DFT results

HSE06 hybrid DFT run on tetradymite (Bi2Te2S) (No. 166), shear strain of +2.25% between the [1-100] and [0001] directions finished: calculated Eg^dir = 0.738 eV; vs experiment: unstrained Bi2Te2S (R-3m): band gap 0.22 eV (polycrystal, from the Seebeck coefficient against temperature)
r2SCAN meta-GGA run on monoclinic Au5Zn2Al2 (No. 12), (001)-oriented surface, 15.5 Å thick film finished: workfunction = 4.50 eV
r2SCAN meta-GGA run on LaNb2Ge2 (I4/mmm) finished: Vzz(La) = -9.15 ×10²¹ V/m², asymmetry parameter of the electric field gradient at La = 0.00, La quadrupolar coupling constant CQ (absolute value) = 45.6 MHz, frequency of the uppermost La NQR line = 9.76 MHz, Vzz(Nb) = 2.88 ×10²¹ V/m², asymmetry parameter of the electric field gradient at Nb = 0.00
SevenNet-0 (machine-learned potential) run on CaTl2Se2O8 (R-3m) finished: volume per atom = 17.9 Å³ per atom